Calculated properties

At the GGA-PBE level, Ba2O6TiZr (Fm-3m, #225) (at 5 GPa) (remark: without LO-TO splitting) shows a highest optical phonon frequency at Γ of 789 1/cm.
At the PBEsol+DMFT at 600 K with a fixed double counting level, CoPd2Te4 (C2/m, #12) (double counting: fixed, kelvin: 600) shows a magnetic-ion character at the poorer band edge in DMFT, set to 0 if gapless or if a wide band determines the gap of 0.0 %.
According to r²SCAN+rVV10, Bi2LiNbNi2 (I-42d, #122) has a computed bandgap energy of 0.41 eV.
According to r²SCAN, thallium antimonide (Fm-3m, #225) has an average volume per atom of 30.0 Å3/atom. In the lab, TlSb (Pm-3m) shows a volume of 28.76 Å³/atom (diffraction).
According to r²SCAN, Li3As (P63/mmc) has an orientationally averaged effective hole mass (harmonic average) of 0.549 m₀.
According to PET-OMat-S (machine-learned potential), C3V2Zr (I4/mmm, #139) has a bulk modulus K of 240 GPa.
At the r²SCAN+D3(BJ) level, a 2D slab of tin(IV) sulfide (bilayer, one layer rotated by 180°, S directly above S) shows a bilayer binding energy of 0.162 J m⁻².
According to GGA-PBEsol, GaN2Y (P-4m2, #115) has an orientationally averaged effective hole mass (harmonic average) of 1.371 m₀, an isotropic shear modulus μ (Hill approximation) of 32.54 GPa, an E_Hill of 90.52 GPa, a c11 of 226.4 GPa and a c12 of 68.67 GPa.
At the WC level, zinc-blende AlP (F-43m) (-0.8% biaxial strain in the (110) plane) shows an average volume per atom of 20.3 Å3/atom.
According to rev-vdW-DF2, a 2D slab of rhombohedral germanium monoselenide (layer count 1) has a cleaving energy of 0.49 J m⁻².
At the PBE+D3(BJ) level, rock-salt magnesium sulphide ((001) in-plane biaxial strain of +2%) shows an orientationally averaged effective hole mass (harmonic average) of 0.497 m₀, a total energy per atom referenced to zero strain of 7.692 meV atom⁻¹ and a mean in-plane stress σ∥ (positive = tensile) of 3.300 GPa.
According to r²SCAN+rVV10, Br6FeMo (Cc, #9) has a largest atomic magnetic moment of 3.86 μB, a magnetisation μ0M of 0.11 T and a lowest energy among non-FM spin configurations, referenced to FM of -101 meV per magnetic atom.
According to HSE, LiBO2 (Ima2) has a computed bandgap energy of 6.36 eV. Experiment gives LiBO2 (P21/c) an optical gap of 7.56 eV (vacuum-UV transmission cutoff).
According to PBEsol with the coupling to phonons, AgPt7 (Fm-3m, #225) has an electronic heat capacity coefficient γel of 34.91 mJ/(mol K²).
According to BLYP, CdPbSe3Sn (P3m1, #156) has an enthalpy of formation of -0.56 eV atom⁻¹.
According to PET-OMAD-S (machine-learned potential), IK3O (Pm-3m, #221) (at 6 GPa) has an average volume per atom of 24.0 Å3/atom. When IK3O (Pm-3m) at ambient pressure is measured, the volume is 29.49 Å³/atom (diffraction).